First-principles data

Compound	Space group	Case	Method	Remark	Calculated electronic band gap [eV]	lab value
layered perovskite Sr₂TiO₄	-	-	HSE06	-	3.52	band gap 3.5 eV (powder, UV-Vis against BaSO4)
Ti₅Ta	P1̄	-	HSE06	-	0.00	-
delta-AuSn	-	-	AM05	-	0.00	band gap 0 eV (B8_1, a metal, no gap)
cubic CdS	F4̄3m	-	HSE06	-	2.14	band gap 2.5 eV (cubic, 298 K)
Mg₃RuPd₂Sn₃	P6̄2m	-	HSE06	-	0.00	-
LaBiTc₂O₁₀	P1	-	HSE06	-	3.22	-
ZnAl₂Se₄	P3m1	-	HSE06	-	0.87	ZnAl2Se4 (I-4): band gap 3.52 eV (13 K, optical energy gap)
(BiₓAs₁₋ₓ)₂S₃ (x = 0.875)	Pnma	statistically disordered mixed crystal	HSE06	-	2.05	-
CrP2O7	C2	-	HSE06	-	1.51	-
TaVCu₆Zn₄	I4/mmm	at 10 GPa	HSE06	doubtful: it relaxed to a cell whose proportions differ from the given one's by over 8%	0.00	-
ordered Mg₀.₂₅Cd₀.₇₅Se	Pmn2₁	-	HSE06	-	2.10	-
Sr₅Pu₃O₁₂	P6̄2m	-	r²SCAN	-	0.00	-
Pb₃TiO₅	P2₁	-	HSE06	-	3.56	-
In₂GaP₂As	I4̄m2	(1 0 0)-oriented surface, 6.1 Å film	LDA	-	0.27	-
ordered La₂PtPdAs₁.₅P₀.₅	C2	-	HSE06	-	0.00	-
Rb₂HOBr	P2₁/m	+0.5% uniaxial strain along [001]	HSE06	-	4.98	-